formula  space group  experimental value  method  result
Al8LuMn4  I4/mmm, no. 139  -  r2SCAN  largest spin magnetic moment in an atom-centered sphere 2.67 μB; stabilization energy of the best altermagnetic state over the best competing magnetic state -78 meV per magnetic atom
Mn5Pd6Sb  P2/m, no. 10  -  r2SCAN  largest spin magnetic moment in an atom-centered sphere 4.16 μB
CrTe2Tl  P-3m1, no. 164  -  r2SCAN+rVV10  largest spin magnetic moment in an atom-centered sphere 3.25 μB
I6LiSc2  P-1, no. 2  -  r2SCAN+rVV10  largest spin magnetic moment in an atom-centered sphere 0.34 μB
Al8Cr4Th  I4/mmm, no. 139  -  r2SCAN  largest spin magnetic moment in an atom-centered sphere 2.89 μB; stabilization energy of the best altermagnetic state over the best competing magnetic state -145 meV per magnetic atom
Br6VZr  P-31m, no. 162  -  r2SCAN+U+rVV10  largest spin magnetic moment in an atom-centered sphere 2.47 μB
LiCoPO4  C2/c  LiCoPO4 (olivine, Pnma): ordered moment = 3.35 μB (for Co)  r2SCAN+U  largest spin magnetic moment in an atom-centered sphere 2.62 μB; stabilization energy of the best altermagnetic state over the best competing magnetic state -1.8 meV per magnetic atom
Gd2SBr2  R-3m  -  r2SCAN+rVV10  largest spin magnetic moment in an atom-centered sphere 7.04 μB